DFT results

Within HSE, PtIBr (space group Pc) is found to have a calculated band gap of 1.61 eV. Ba3Ge7S17 (space group P1, triclinic) was studied in HSEsol, where its calculated band gap equals 2.61 eV. rubidium copper trichloride (RbCuCl3) (space group P2_1/c, monoclinic) was studied in r2SCAN+rVV10, where its calculated band gap equals 1.32 eV. Within r²SCAN, VWC (space group Pmn2_1, orthorhombic) is found to have a calculated band gap of 0.00 eV. Within HSE06@PBE, Ba2AlTaO6 (space group Fm-3m) is found to have a calculated band gap of 5.46 eV. In experiments on Cd0.8Hg0.2Te (alloy, F-43m), the band gap is 1.05 eV (300 K, optical transmission). Within HSE06@PBE, ordered Cd0.8Hg0.2Te (space group Imm2, orthorhombic) is found to have a calculated band gap of 1.11 eV. When CdTe (phase not stated) is measured, the band gap is 1.44 eV (298 K, one of two polymorphs). Within r2SCAN+rVV10, cadmium telluride (CdTe) (space group P4/nmm, tetragonal) (no spin) is found to have a calculated band gap of 0.78 eV. LiPb3BiO5 (space group Cm, monoclinic) was studied in HSE, where its calculated band gap equals 2.86 eV.